First-principles data

According to r2SCAN+rVV10, amorphous germanium-tellurium-selenium (22 at.% Ge, 63 at.% Te and 15 at.% Se) (remark: a learned potential made the glass) has a density (d) of 5.274 g cm⁻³, a Young's modulus (Y) of 19.312 GPa, an average atomic coordination of 2.543, a bond length (mean) of 2.643 angstrom and a formation energy per atom (E_form) of 0.021 eV atom⁻¹.

Experimentally, USbTe (P4/nmm) has a = 4.321, c = 9.063 Å (tetragonal P4/nmm, quoted experimental lattice constant). At the PBEsol level, USbTe (space group #129) shows a theoretical density of 10.17 g cm⁻³, an average nearest-neighbour interatomic distance of 3.074 angstrom, a unit-cell edge length a of 4.247 angstrom, a cell length c of 8.825 angstrom and an avg. NN distance at the Te site (5 neighbors) of 3.125 angstrom.